Formula & Space group & System & expt. & Functional & Remark & Result \\
\hline
CeRh2P2 & P4/nmm & (001) surface, ending in half a plane of P over Rh & - & r²SCAN & - & surface relaxation Δz of the outer P atoms (relative to the slab center, outward positive) -0.31 Å \\
Na$_5$HgS$_3$ & C2/c, No. 15 & - & - & r²SCAN & - & Hg 5d PDOS at E$_F$ (states/eV/Hg atom) 0.003; S 3p PDOS at E$_F$ (states/eV/S atom) 0.071 \\
BaZn$_2$O$_3$ & Immm, No. 71 & - & - & rigid-ion Morse (force field) & doubtful: it relaxed to a cell whose proportions differ from the given one's by over 8% & minimum optical phonon frequency ω$_{min}$ at the Γ point (imaginary modes negative) 101.3 cm⁻¹ \\
Tl$_3$HoEr$_2$Te$_6$ & C2/m, No. 12 & - & - & r2SCAN+rVV10 shifted to the HSE06 gap & 4f levels left out & theoretical energy difference ΔE (absorption onset minus band gap) 1.45 eV; direct absorption edge (α = 10 μm⁻¹) 2.90 eV; direct absorption coefficient at 589 nm 0.045 per μm; ideal solar cell efficiency for a 0.5 μm thick absorber with direct absorption only 4.7 % \\
MgZn3Ge4As8 & P1 & - & - & PET-OMat-S (machine-learned potential) & - & modulus of rigidity (Hill average) 32.46 GPa; Hill-averaged Young's modulus 81.59 GPa; ν$_H$ 0.257; speed of sound (longitudinal, polycrystalline) 4.551 km s⁻¹; S-wave velocity of the polycrystalline material 2.604 km s⁻¹; Debye temperature (elastic) 298.3 K \\
TaMo$_4$VC$_3$ & P3m1, No. 156 & - & - & PBEsol & - & minimum optical phonon frequency ω$_{min}$ at the Γ point (imaginary modes negative) 69.38 cm⁻¹; phonon-limited basal-plane resistivity at 300 K 13.07 μΩ-cm; e-ph resistivity at 300 K (I ∥ c) 21.61 μΩ-cm; total EPC strength λ 0.308; 300 K electron mean free path 8.245 nm \\
Mn3Co4Ge & Cmmm & - & - & PBEsol & doubtful: it relaxed to a cell whose proportions differ from the given one's by over 8% & DOS near E$_F$ (about ±0.4 eV) 0.630 states/eV per atom; spin polarisation of the electronic states near the Fermi level 71.28 %; largest atomic spin magnetic moment 2.890 Bohr magnetons; energy relative to the I4/mmm ordering 30.33 meV atom⁻¹ \\
MnCr3Se8 & R-3m & - & - & r2SCAN+rVV10 & - & wavenumber shift per unit pressure of the highest-lying mode 4.8 cm-1/GPa; −∂ln ν/∂ln V for the topmost phonon mode 0.72; minimum of −∂ln ω$_i$/∂ln V over modes with ω$_i$ ≥ 50 cm-1 0.5; incompressibility 40 GPa \\
La$_2$Ir$_3$AuGe$_4$ & P-4m2, No. 115 & - & - & r²SCAN & - & Au 5d PDOS per atom integrated over occupied states 9.5; centroid of the occupied Au 5d PDOS (E$_F$ = 0) -5.47 eV; Ge 4s PDOS per atom integrated over occupied states 1.4; centroid of the occupied Ge 4s PDOS (E$_F$ = 0) -9.21 eV; Ge 4p PDOS per atom integrated over occupied states 2.8; centroid of the occupied Ge 4p PDOS (E$_F$ = 0) -3.73 eV \\
NiPt6Ga2 & C2/m & - & - & r²SCAN & - & Ga 4p PDOS per atom integrated over occupied states 2.3; centroid of the occupied Ga 4p PDOS (E$_F$ = 0) -4.81 eV \\
NiGeTe & Pmn2$_1$, No. 31 & - & - & r²SCAN & - & reflectance at 450 nm 59 %; reflectance at 550 nm 59 %; reflectance at 633 nm 60 %; reflectance at 650 nm 60 % \\
SrTa$_2$O$_6$ (strontium metatantalate) & C2/m, No. 12 & - & SrTa2O6 (orthorhombic, Pnma): band gap = 4.4 eV & PBE0 & - & theoretical bandgap 6.51 eV \\
fluorite-type barium bromide & Fm-3m, No. 225 & - & BaBr2 (Pnma): volume = 33.90 Å³/atom (diffraction) & LDA & - & atomic volume 35.3 Å³/atom \\
La$_3$CuZrS$_7$ & P6$_3$, No. 173 & ε$_{biax}$ = +1.2% in the (10-10) plane & - & HSE06 & - & atomic volume 24.2 Å³/atom \\
ZnGa2S2Te2 & P1 & - & - & r2SCAN+D3(BJ)-ATM & doubtful: it includes the strain energy of another functional's geometry & formation enthalpy -0.67 eV/atom \\
Hf$_3$SnO$_8$ & P2, No. 3 & Al substitutional on Sn (AlSn) & - & DD-RSH-CAM & - & ε(0/1-) − E$_v$ 2.25 eV; E$_c$ − ε(0/1-) 4.56 eV \\